First-principles data

DFT (PBEsol) run on nickel monoaluminide [P-6m2] finished: bulk modulus = 157 GPa; vs measured: NiAl (Pm-3m): bulk modulus = 158 GPa
optB86b-vdW run on NaInBr3 [R-3] finished: formation energy from the elements = -1.0 eV/atom
DFT (r2SCAN) run on Hg3Ge3Si5O17 [P1] finished: formation energy from the elements = -2.2 eV/atom
DFT (r2SCAN) run on Zn2AlF7 [I4/mmm] finished: formation energy from the elements = -3.0 eV/atom
DFT (r2SCAN) run on RbIn(OH)4 [C2] finished: formation energy from the elements = -1.4 eV/atom
DFT (r2SCAN) run on Li2Zn2GeTe5 [C2] finished: crystal density = 4.79 g/cm3, signed distance to the hull of all other phases (positive above) = 16 meV/atom, cohesion energy = 2.72 eV/atom
PBE+D3(BJ) run on NiNb2S5 [Cmcm], sheet, 2 layers finished: cleaving energy = 0.5 J m-2
DFT (r2SCAN) run on ScTcSi [Pnma] finished: formation energy from the elements = -0.8 eV/atom
DFT (PBEsol) run on Ta5CN4 [R-3m], at 3 GPa finished: average volume per atom = 11 Å³ per atom
DFT (r2SCAN) run on Mg2Ni3O5 [C2/m] finished: computed E_gap = 2.8 eV
r2SCAN+rVV10 run on tungsten sulfoselenide [P-3m1] finished: average volume per atom = 19 Å³ per atom
hybrid DFT (HSE06) run on AgAuTe [Cmcm] finished: computed E_gap = 0.0 eV
DFT (r2SCAN) run on LiSr2AlSi2 [Ibam] finished: magnetization M = 0.0 Bohr magnetons per atom
DFT (r2SCAN) run on Na2CuP [Cmcm] finished: crystal density = 3.01 g/cm3, signed distance to the hull of all other phases (positive above) = -41 meV/atom, cohesion energy = 2.83 eV/atom
r2SCAN+rVV10 run on Li2ScInBr6 [Cmc2_1] finished: magnetization M = 0.0 Bohr magnetons per atom
GW (G₀W₀@PBE) run on KF [Fm-3m] finished: computed E_gap = 9.9 eV; vs measured: band gap = 10.7 eV (rocksalt)
PBEsol+DMFT at 600 K with a fixed double counting, paramagnetic run on Fe2CoRhIr2 [P-3m1], double counting: fixed, kelvin: 600 finished: energy gap from paramagnetic DMFT = 0.0 eV, largest dynamically screened local magnetic moment along a single axis in the paramagnetic phase (DMFT) = 2.6 μ_B, largest instantaneous local magnetic moment along one axis from DMFT = 2.86 μ_B
DFT (PBEsol) run on NaH [Fm-3m] finished: polycrystalline Poisson's ratio ν (Hill average) = 0.172, vL (polycrystal) = 5.961 km/s, polycrystalline transverse sound velocity = 3.753 km/s, Debye characteristic temperature from elastic data = 513.4 K
DFT (r2SCAN) run on Ac3PdPt2Sn3 [P-62m] finished: formation energy from the elements = -1.0 eV/atom
DFT (r2SCAN) run on Pr3Pd6Ga2 [Im-3m] finished: crystal density = 9.08 g/cm3, Fermi-level density of states = 0.671 per eV per atom
DFT (PBEsol) run on rubidium superoxide [I4/mmm] finished: average volume per atom = 19 Å³ per atom; vs measured: volume = 21.23 Å³/atom (diffraction)
r2SCAN+U run on LiCrF4 [P2_1/c] finished: crystal density = 3.54 g/cm3, signed distance to the hull of all other phases (positive above) = 1 meV/atom
DD-r2SCANH with spin-orbit coupling run on hexagonal delafossite YCuO2 finished: computed E_gap = 4.6 eV; vs measured: YCuO2 (phase not stated): optical gap = 3.5 eV
r2SCAN with independent particles and HSE06's gap, at long wavelengths run on SrCa2Mg6N6 [P-31m] finished: Δn(ω→0) in the IPA = 0.083, static refractive index in the independent-particle approximation = 2.22
DFT (r2SCAN) run on La2Ni2Zn [C2/c] finished: formation energy from the elements = -0.3 eV/atom
HSE06@PBE run on zinc oxide, uniaxial strain ε = +2% along [0001] finished: computed E_gap = 2.5 eV; vs measured: unstrained ZnO (P63mc): band gap = 3.3 eV (298 K)
DFT (PBE) run on EuPt2In [Pnma] finished: formation energy from the elements = -0.7 eV/atom
DFT (r2SCAN) run on NaSrFeH6 [F-43m] finished: computed minimum vertical gap between the valence and conduction bands = 1.06 eV
VASP (PBEsol with hybrid band edges) run on GaP containing 10^16.72 Zn atoms/cm³, grown at 850 °C and anion richness 0.48 (0 = anion-poor, 1 = anion-rich) (remark: in holes, at the solubility limit) finished: doping limit in cm⁻³ (log10) = 19.13
r2SCAN+rVV10 run on half-Heusler VRuSb finished: crystal density = 8.46 g/cm3, signed distance to the hull of all other phases (positive above) = 2 meV/atom, cohesion energy = 5.11 eV/atom
DFT (r2SCAN) run on K12VO4(PO4)3 [Pm], without spin polarization finished: crystal density = 2.64 g/cm3, cohesion energy = 4.59 eV/atom
DFT (r2SCAN) run on KHfIO6 [P4/nmm] finished: magnetization M = 0.0 Bohr magnetons per atom